Calculated properties

At the r2SCAN meta-GGA level, AgMnS4Sn (Imma) shows a Vzz(Sn) of 7.17 ×10²¹ V/m² and an asymmetry parameter η of the Sn EFG tensor of 0.34.
At the r2SCAN meta-GGA level, NaSr2 (P4/nmm) shows a bulk elastic modulus of 11 GPa.
According to r2SCAN meta-GGA, Cd2MgS6Zn3 (P3m1) (P3m1 ordering, 7% unlike pairs) has a mean atomic volume of 21.9 Å³ per atom.
At the r2SCAN meta-GGA level, Au3Ga2Pd3 (P-62m) shows a CIE L* of 75, a redness (a*) of 7, a CIELAB yellow-blue coordinate b* of -2 and a CIELAB chroma of 7.
At the r2SCAN+rVV10 level, the (010) surface of BaPdS2 (Cmcm) (ending in Ba over 2 S) shows an energy of occupied surface states above the valence band maximum of 0.12 eV and a direction-averaged surface stress (tensile positive) of 0.7 N/m.
According to r2SCAN meta-GGA, AgCdAsS4 (I-4) has a hole conductivity effective mass (directional harmonic mean) of 1.327 m0.
According to r2SCAN meta-GGA, ScAgAl (P-6m2) has a width of the hyperbolic region of 0.08 eV and an average interband dielectric loss factor ε″ over the 800–2500 nm band of 22.
According to r2SCAN meta-GGA, LiSm2OsO6 (P21/c) (at 600 K) has a frequency ω at which the normalized cumulative κL reaches 50% of 50 cm-1 and a frequency ω at which the normalized cumulative κL reaches 90% of 149 cm-1.
According to r2SCAN+rVV10 shifted to the HSE06 gap, C14H9F3N3 (P-1) has a refractive index at 589 nm in a direction 21° from the b axis of 1.59, a refractive index n in the crystallographic c direction at λ = 589 nm of 1.96 and a refractive index at 589 nm in a direction 31° from the a axis of 2.07.
According to r2SCAN+rVV10, Br8K6Yb (Fm-3m) has an energy above the ground-state hull of 10 meV/atom, an E_coh of 3.33 eV per atom, a volumetric mass density of 3.17 g/cm³ and a formation energy with SOC of -2.008 eV per atom.
At the r2SCAN+rVV10 and r2SCAN level, AsBa2MgP (Cmc21) shows a peak center of the strongest Raman line of 86 cm-1, a percentage of the total Raman spectral area in the strongest line of 32, an absolute Raman scattering efficiency of the strongest line of 1300 ×10⁻⁹ per cm per sr, a sum of the scattering efficiencies of all Raman lines of 3900 ×10⁻⁹ per cm per sr and an average electronic dielectric constant of 7.81.
As measured, LaInO3 (Pnma) has a linear thermal expansion coefficient of 8.4 10⁻⁶/K (polycrystal, 300 to 1100 K, quartz dilatometer). At the r2SCAN meta-GGA level, orthorhombic LaInO3 (Pnma) shows an a-axis CTE at 300 K of 3.1 ppm/K, a b-axis CTE at 300 K of 8.6 ppm/K and a c-axis CTE at 300 K of 11.6 ppm/K.